Computed values

crystal, space group, case, functional, remark, result, experiment
Ba2CoInO5, #4, at 300 K, r2SCAN+U, -, cubic forces at classical thermal displacements percent of harmonic 21; four phonon percent of heat carrying phonons scattering 5; tunnelling percent of conductivity 12, -
SnSi3, #31, -, r²SCAN, without LO-TO splitting, highest zone-center phonon 486 cm⁻¹, -
ScPd2Zn9, R-3m, -, r²SCAN, -, reflectance (450 nm) 55 %; reflectance (550 nm) 55 %; reflectance (633 nm) 57 %; reflectance (650 nm) 58 %, -
Hf2RhIrBi2, Pm, -, r²SCAN, -, volume 21.8 Å³ per atom, -
ZrNbAl4, F-43m, +1% biaxial strain in the (001) plane, r2SCAN+rVV10, -, "density of states within about 0.2 eV of the Fermi level 0.367 states/eV per atom; energy relative to the unstrained cell 3.209 meV/atom; mean in-plane stress, positive in tension 3.047 GPa", -
Ta11Ga4, #10, -, r²SCAN, -, nearest neighbours (Ta–Ta) 2.55 Å; nearest neighbours (Ta–Ga) 2.65 Å; nearest neighbours (Ga–Ga) 2.70 Å, -
ScSCl, #160, -, HSE06+BSE, -, binding energy of the lowest direct exciton 1.134 eV; energy of the lowest bright exciton 2.732 eV; refractive index at 589 nm with excitons 2.187, -
Pr3Sn5, #63, -, r²SCAN, -, volume 28.4 Å³ per atom, -
rhombohedral Sb2Te3, -, -0.8% uniaxial strain along [1-100], LDA, -, volume 31.3 Å³ per atom, "unstrained Sb2Te3 (R-3m): volume = 31.97 Å³/atom (302 K, diffraction)"
IrV3O9, #15, "vacancy on the oxygen sublattice, site 8f at 0.1 0.39 0.91, in the growth that favours it most", r2SCAN with HSE06 band edges, further charges may be stable, formation energy with Fermi level at valence band top (charge 0) 2.04 eV, -
Sc3Cu2Zn9, #71, -, r²SCAN, -, shear modulus 36.5 GPa; Young's modulus 97.3 GPa; Poisson ratio 0.33; density 6.48 g/cm³; hydrostatic bulk modulus 96.7 GPa; universal anisotropy index 2.2, -
Tl2GeBr4, #12, -, r2SCAN+rVV10, -, energy above hull 27 meV/atom; cohesive energy 2.88 eV/atom; density 6.15 g/cm³; formation energy with spin-orbit coupling -0.729 eV/atom, -